formula, space group, system, experiment, theory, remark, result
orthorhombic La₂Ru₃Ge₅, No. 72, -, -, r²SCAN+SOC, "The undoped crystal's own electrons and holes change the coefficient by 10 μV/K or more up to 10²¹ per cm³ at 300 K, up to 10²¹ at 600 K and up to 10²¹ at 900 K, and the second set's often at heavier doping and lower temperature too. Those values hang on the overlap, and on giving electrons and holes the same relaxation time. HSE06 gives these bands no gap", intrinsic S at 300 K 21 uV/K; intrinsic S at 600 K 5 uV/K; intrinsic S at 900 K 1 uV/K
hexagonal NaBeAs, No. 194, +1% biaxial strain in the (10-10) plane, -, DFT-LDA, -, "total energy per atom referenced to zero strain 1.287 meV atom⁻¹; average in-plane normal stress (+ tensile, − compressive) 1.142 GPa"
tetragonal BaAg₂CrS₄, No. 121, -, -, r2SCAN meta-GGA, -, chromium electric field gradient (V_zz) -0.113 ×10²¹ V/m²; η_Q(Cr) 0.00; magnitude of the Cr quadrupole coupling constant 0.410 MHz; Cr NQR frequency ν_NQR (highest line) 0.205 MHz; sulfur electric field gradient (V_zz) -5.86 ×10²¹ V/m²; η_Q(S) 0.08
orthorhombic CoGa₃, No. 62, -, -, r2SCAN meta-GGA, -, interband imaginary permittivity ε″ at 3 eV 24; interband imaginary permittivity ε″ at 5 eV 12
hexagonal GaZr₄N₃, No. 194, -, -, r2SCAN meta-GGA, -, vibrational free energy at 50 K 55 meV atom⁻¹; vibrational free energy at 100 K 53 meV atom⁻¹; vibrational free energy at 200 K 43 meV atom⁻¹; vibrational free energy at 298 K 23 meV atom⁻¹; vibrational free energy at 600 K -74 meV atom⁻¹; vibrational free energy at 1000 K -259 meV atom⁻¹
trigonal AcHgO₆I, No. 149, -, -, MACE-MPA-0 (machine-learned potential), -, "elastic tensor component C44 41.61 GPa; ν_VRH 0.350; polycrystalline P-wave velocity 4.363 km/s; speed of sound (shear waves, polycrystal) 2.094 km/s; Θ_D (elastic) 277.4 K"
Mg2SeBr2, R-3m, -, -, r²SCAN+rVV10, -, Pugh ratio (K/G) 1.66; longitudinal sound velocity 3.61 km/s; v_t 2.09 km/s; average sound velocity 2.32 km/s; Debye characteristic temperature 239 K; minimum lattice thermal conductivity 0.52 W/(m·K)
Nb3Ga2C, P4132, -, -, r2SCAN meta-GGA, -, volume per atom 15 Å³ per atom
monoclinic LaYb₃S₆, No. 11, -, -, r²SCAN+rVV10, -, PDOS(E_F) of lanthanum 5d orbitals per eV per atom of La 0.025; PDOS(E_F) of lanthanum 4f orbitals per eV per atom of La 0.015; PDOS(E_F) of ytterbium 5d orbitals per eV per atom of Yb 0.025; PDOS(E_F) of ytterbium 4f orbitals per eV per atom of Yb 1.20; PDOS(E_F) of sulfur 3p orbitals per eV per atom of S 0.16
scheelite-type BaMoO4, I41/a, Nb on Mo's site, -, DD-RSH-CAM, -, trap level E_t − E_v (2+/+) 2.12 eV; trap depth E_c − E_t (2+/+) 5.33 eV; trap level E_t − E_v (+/0) 2.86 eV; trap depth E_c − E_t (+/0) 4.59 eV; trap level E_t − E_v (0/−) 2.87 eV; trap depth E_c − E_t (0/−) 4.57 eV
trigonal SnCdTe₂, No. 156, -, -, DFT-LDA, -, lowest zone-centre optic mode frequency (negative when imaginary) 16.74 cm-1
monoclinic KCeP₄O₁₂, No. 4, -, -, r²SCAN+U, -, first-order pressure coefficient of the electronic gap 0.3 meV/GPa; calculated band-gap deformation potential dE_g/d ln V -0.02 eV; calculated a_V (lowest direct gap) -0.01 eV; volume scaling exponent of the magnetic moment -0.01; bulk modulus 44.6 GPa
rhombohedral KAsF₆ (potassium hexafluoroarsenate(V)), No. 166, O_F, -, HSE06 hybrid DFT, -, trap level E_t − E_v (2+/+) 0.55 eV; trap depth E_c − E_t (2+/+) 7.41 eV; trap level E_t − E_v (+/0) 1.54 eV; trap depth E_c − E_t (+/0) 6.42 eV; trap level E_t − E_v (0/−) 4.77 eV; trap depth E_c − E_t (0/−) 3.19 eV
Be2Hf, P6/mmm, "(11-20) surface, 11.3 Å film", -, r2SCAN meta-GGA, -, work function 4.3 eV
ZnInAsTe, R3m, "(01-18) surface, ending in InAs over ZnTe, from the bulk band edges", -, HSE06 hybrid DFT, -, surface electron affinity (EA) 4.2 eV
triclinic Ga₂RhC₄O₄Cl₇, No. 2, -, volume 22.90 Å³/atom (diffraction), r²SCAN+rVV10, -, volume per atom 22 Å³ per atom